Experiment gives unstrained CdSnO3 (ilmenite, R-3) a band gap of 3.07 eV. At the GW (G0W0@HSE06) level, ilmenite cadmium metastannate ([1-100] axis strained uniaxially by -1.2%) shows a calculated bandgap energy of 3.1 eV.
At the r2SCAN with spin–orbit coupling level, orthorhombic WCo5Pt6 [Cmmm] shows a spin magnetization of 0.21 T.
At the DFT-HSE06 level, cubic MgTi3C [Pm-3m] shows a near-Fermi-level density of states (DOS, window half-width ≈ 0.4 eV) of 0.413 states/eV per atom.
At the r2SCAN+rVV10 level, cubic ordered Mg0.75Hg0.25Se [P-43m] shows an E above hull of 31 meV atom⁻¹, an E_coh per atom of 3.26 eV per atom, a theoretical density of 4.58 g/cc and a formation energy with SOC of -1.139 eV per atom.
At the r2SCAN+rVV10 with HSE06 band edges level, cubic BN(110) on cubic InP(110) shows a valence-band offset (BN minus InP) of -2.45 eV and a conduction-band offset (BN minus InP) of 1.96 eV.
At the DFT-r2SCAN level, orthorhombic Ag4Au2Ga [Cmmm] shows a V/N of 18 Å3/atom.
According to DFT-PBEsol, Ca2SnS3 [P-3m1] has an average high-frequency dielectric constant of 7.319, a direction-averaged lattice contribution to the thermal conductivity at 300 K of 2.607 W m⁻¹ K⁻¹, a κL perpendicular to c at 300 K of 2.734 W m⁻¹ K⁻¹, a lattice contribution to the c-axis thermal conductivity at 300 K of 2.352 W m⁻¹ K⁻¹, a mean phonon thermal conductivity κph at 300 K, excluding phonon-isotope scattering of 2.629 W m⁻¹ K⁻¹ and a mean long-wavelength refractive index of 2.705.
According to DFT-r2SCAN, MgZn2WN4 [I-42m] has a frequency ω of the strongest infrared-active mode of 720 cm-1, a highest infrared intensity among the vibrational modes of 3303 km/mol, a combined IR intensity of all vibrational modes of 8048 km/mol and a highest infrared-active longitudinal optical mode frequency of 839 cm-1.
According to HSE06 with spin–orbit coupling, the Ga0.5625In0.4375Sb/AlSb heterojunction on In0.25Al0.75Sb(001) has a conduction-band offset (AlSb minus Ga0.5625In0.4375Sb) of 0.669 eV, a valence-band offset (Ga0.5625In0.4375Sb minus AlSb) of 0.446 eV, a calculated Eg(In0.4375Ga0.5625Sb) of 0.256 eV and a calculated Eg(AlSb) of 1.37 eV.
At the DFT-PBEsol level, trigonal Al6AsN5 [P31m] shows a V/N of 12 Å3/atom.
According to r2SCAN+rVV10 shifted to the HSE06 gap, orthorhombic YCmSe3 [Cmcm] has a calculated blueshift of the absorption onset from the bandgap of 0.85 eV, a direct absorption edge (α = 10 μm⁻¹) of 2.78 eV, a direct contribution to the absorption coefficient at 589 nm of 1.7 per μm and an ideal solar conversion efficiency of a 0.5 micron thick PV cell without phonon-assisted absorption of 12.6 %.
As measured, MnAlGe (P4/nmm) at ambient pressure has an ordered moment of 1.4 μB (powder, for Mn, neutron diffraction). According to HSEsol, Cu2Sb-type manganese aluminum germanide (at p = 20 GPa) has a near-Fermi-level density of states (DOS, window half-width ≈ 0.2 eV) of 0.203 states/eV per atom, a spin polarization ratio near the Fermi energy of 50.99 % and a maximum spin magnetic moment on a single atom of 2.608 μ_B.
At the DFT-HSE06 level, monoclinic ordered Hf0.5Ti0.5S3 [Pm] shows a calculated direct band gap of 1.50 eV, a bandgap calculated with spin–orbit coupling (SOC) of 1.46 eV and a calculated direct band gap with SOC of 1.49 eV.
According to DFT-PBEsol, orthorhombic ordered In0.6Al0.4P0.8As0.2 [Imm2] has a hole effective mass (harmonic mean over directions) of 0.207 m₀, a G_Hill of 35.57 GPa, a Young's modulus E in the Hill approximation of 91.59 GPa, a Poisson's ratio νH in the Hill approximation of 0.288 and a hardness (Vickers, empirical estimate) of 5.371 GPa.
According to DFT-HSE06, CsRb3Se2 [P-4m2] has a frequency of the lowest Γ-point optical mode (negative values denote imaginary frequencies) of 41.17 cm-1.
According to DFT-r2SCAN, cubic CaLaIrPd [F-43m] has a V/N of 22 Å3/atom.
At the DFT-r2SCAN level, Y2ZrN3 [P-3m1] shows a Zr–N nearest-neighbor distance of 2.32 angstrom and an Y–N nearest-neighbor distance of 2.40 angstrom.
According to MACE-MPA-0 (machine-learned potential), monoclinic K2AcLaSe4 [P2/m] has a bulk modulus B0 of 30 GPa.
According to r2SCAN+rVV10, triclinic C4H13NO6P2Zn [P-1] has a single-crystal elastic constant C24 of -19.2 GPa, a single-crystal elastic constant C25 of 4.1 GPa, a single-crystal elastic constant C26 of 4.3 GPa, a single-crystal elastic constant C34 of -10.5 GPa, a single-crystal elastic constant C35 of 2.3 GPa and a single-crystal elastic constant C36 of 7.0 GPa.
According to DFT-r2SCAN, WC-type niobium nitride has a solar absorptance αs (opaque) of 57 %, a visible light transmittance of a 10 nm film of 28 %, a width of the hyperbolic region of 0.00 eV and a mean imaginary part of the interband dielectric function from 800 to 2500 nm of 7.3.
At the DFT-r2SCAN level, trigonal Yb2TeO6 [P321] shows a Te–O nearest-neighbor distance of 1.92 angstrom and an Yb–O nearest-neighbor distance of 2.17 angstrom.
According to DFT-r2SCAN, trigonal LaScZn2Ga2 [P-3m1] has an electric field gradient (EFG) Vzz at lanthanum nuclei of -5.93 ×10²¹ V/m², a La quadrupolar asymmetry parameter ηQ of 0.00, a magnitude of the La quadrupole coupling constant of 29.6 MHz, a highest ν_NQR(La) of 6.33 MHz, an electric field gradient (EFG) Vzz at scandium nuclei of -0.96 ×10²¹ V/m² and a Sc quadrupolar asymmetry parameter ηQ of 0.00.
At the BEEF-vdW level, trigonal barium phosphide [P-3m1] shows a frequency of the lowest Γ-point optical mode (negative values denote imaginary frequencies) of 67.25 cm-1.
At the DFT-HSE06 level, germanium substituting for carbon (Ge(C)) in 4H-silicon carbide [P63mc] (2b site (1/3, 2/3, 0.44)) shows a (2+/+) double donor level above the valence band of 0.04 eV, a (2+/+) double donor level below the conduction band of 3.10 eV, a (+/0) donor level above the valence band of 0.43 eV and a (+/0) donor level below the conduction band of 2.71 eV.
According to r2SCAN+rVV10 with HSE06 band edges, orthorhombic Sr3P4(010) on rhombohedral Ba3W2O9(11-23) has a valence-band offset (Sr3P4 minus Ba3W2O9) of 4.02 eV and a conduction-band offset (Sr3P4 minus Ba3W2O9) of 0.599 eV.
At the r2SCAN and r2SCAN+rVV10 level, orthorhombic HgCd2S3 [Cmc21] shows a refractive index na (E ∥ a) of 2.506, a n (E ∥ b) of 2.511 and a refractive index nc (E ∥ c) of 2.528.
At the r2SCAN+rVV10 level, amorphous Ge25Sb14Se55Te6 (remark: a learned potential made the glass) shows a density (d) of 4.772 g/cc, a Young modulus of 21.7 GPa, a mean coordination of 2.67, an average bond length of 2.500 angstrom and a formation energy E_f of -0.167 eV per atom.
According to DFT-r2SCAN, MoFe4Al3 [P4/mmm] (remark: The state that began with all its spins parallel has lost its moments, and lies 65 meV per spin above this order in r2SCAN, which is far less than parallel spins do in the model. So its spins don't follow the model, and none of these values can be relied on) has a mean atomic spin moment of iron including its induced spin density of 1.92 μ_B.
According to DFT-r2SCAN, tetragonal MnPtCu2 [I4/mmm] (remark: without LO-TO splitting) has a highest-frequency Γ mode without LO–TO splitting of 237 cm-1.
According to DFT-r2SCAN, monoclinic Pd4CuAl [C2/m] (remark: metallic, and in good metals electrons carry most of the heat) has a B/G of 2.90, a longitudinal acoustic velocity of 4.99 km/s, a shear sound velocity of 2.42 km/s, an average speed of sound of 2.72 km/s, a Debye characteristic temperature of 336 K and a lower limit of lattice thermal conductivity of 0.94 W m⁻¹ K⁻¹.
At the r2SCAN+rVV10 level, Cd2Zn2TeSe3 [C2] shows an E above hull of 25 meV atom⁻¹, an E_coh per atom of 2.78 eV per atom, a theoretical density of 5.62 g/cc and a formation energy with SOC of -0.696 eV per atom.
At the DFT-r2SCAN level, hexagonal LiSr2CuAs2 [P-6m2] shows an E above hull of 15 meV atom⁻¹, an E_coh per atom of 3.53 eV per atom and a theoretical density of 4.78 g/cc.